Simulation summary

- Ce2Np2S7 (Imm2): HSE06 calculated direct gap Eg^dir 1.05 eV
- vertical SnS/HgI2 heterostructure of monolayers: r2SCAN+rVV10 interlayer binding energy 12.0 meV/Å², vdW gap width 3.48 Å, interface dipole potential step -0.0467 eV
- Cr2Co (I4/mmm): PBEsol unit-cell edge length a 2.418 Å, lattice constant c 11.04 Å
- ZrV2O6 (Cm): r2SCAN+U E_form -2.9 eV atom⁻¹
- α-BeCl2 (Ibam), chlorine vacancy defect (VCl): DD-RSH-CAM donor level (0/+) above Ev 5.59 eV, donor level (0/+) below Ec 4.55 eV, acceptor level (-/0) above Ev 7.34 eV, acceptor level (-/0) below Ec 2.80 eV
- ZnAu2F8 (P4/mcc): r2SCAN EFG Vzz (Zn) 1.37 ×10²¹ V/m², η of the EFG at Zn 0.00, unsigned quadrupole coupling constant (QCC) of Zn 4.04 MHz, maximum zinc nuclear quadrupole resonance (NQR) frequency 1.21 MHz, EFG Vzz (F) 22.2 ×10²¹ V/m², η of the EFG at F 0.20
- Eu4B4O11F2 (C2/c): r2SCAN elastic stiffness constant C11 238 GPa, elastic stiffness constant C12 80.6 GPa, elastic stiffness constant C13 83.7 GPa, elastic stiffness constant C22 238 GPa, elastic stiffness constant C23 113 GPa, elastic stiffness constant C33 252 GPa
- Nb2Mn2Fe2Si5 (Ibam): r2SCAN maximum atomic magnetic moment μ_max 2.49 μB, magnetisation μ0M 0.00 T, magnitude of the spin polarisation P at the Fermi energy 0.00 %, min(E_non-FM) − EFM -43 meV per magnetic atom
- C6Al2Cl10N2S4 (P-1), external pressure of 2 GPa: r2SCAN+D3(BJ) unit-cell edge length a 6.654 Å, b-axis lattice constant 6.917 Å, lattice constant c 11.27 Å, mass density 2.252 g/cm^3, average nearest-neighbour interatomic distance 1.757 Å, minimum first-shell coordination distance d_min of N 1.338 Å; vs experiment: C6Al2Cl10N2S4 (P-1): a = 7.202, b = 7.229, c = 11.284 Å (293 K, X-ray diffraction, on the paper's own axes)
- Sr2CaAg3Sn4 (P-4m2): r2SCAN density of states at the Fermi energy 0.49 per eV per atom
- NaInF3 (C2/m): r2SCAN shifted to the HSE06 gap long-wavelength index of refraction 1.58, high-frequency dielectric constant ε∞ 2.48, index of refraction at 589 nm 1.61, long-wavelength Δn 0.120, birefringence at a wavelength of 589 nm 0.147, Abbe number 25
- CaSn2N2 (R-3m), at 300 K: r2SCAN+rVV10 heat-carrier mean free path (median) 40 nm, median group velocity vg of the heat carriers 2.6 km s⁻¹, median phonon lifetime (heat-carrying modes) 12 ps
- La2CoPtN (P4/mmm): r2SCAN EFG Vzz (La) -23.9 ×10²¹ V/m², η of the EFG at La 0.20, unsigned quadrupole coupling constant (QCC) of La 119 MHz, maximum lanthanum nuclear quadrupole resonance (NQR) frequency 25.4 MHz, EFG Vzz (Co) -8.87 ×10²¹ V/m², η of the EFG at Co 0.09
- ZrO2(110) [Fm-3m] covered by CuAl(11-2) [C2/m]: r2SCAN+rVV10 shortest interatomic distance across the interface 1.81 Å, interfacial dipole energy 2.48 eV
- InGa6Sb7 (I-4m2): PET-MAD-S 1.6 (machine-learned potential) wavenumber of the lowest-lying optical phonon at the Brillouin zone centre (negative if imaginary) 33.76 1/cm, average lattice thermal conductivity at 300 K 16.61 W m⁻¹ K⁻¹, κL perpendicular to c at 300 K 19.46 W m⁻¹ K⁻¹, average lattice thermal conductivity of the isotopically pure crystal at 300 K 16.82 W m⁻¹ K⁻¹
- YPSe3S (P-1), p-type transport: HSE06 + spin-orbit coupling Seebeck coefficient (1e+18 cm⁻³ doping, 600 K) 681 μV K⁻¹, Seebeck coefficient (1e+19 cm⁻³ doping, 600 K) 483 μV K⁻¹, Seebeck coefficient (1e+20 cm⁻³ doping, 600 K) 289 μV K⁻¹, Seebeck coefficient (1e+21 cm⁻³ doping, 600 K) 122 μV K⁻¹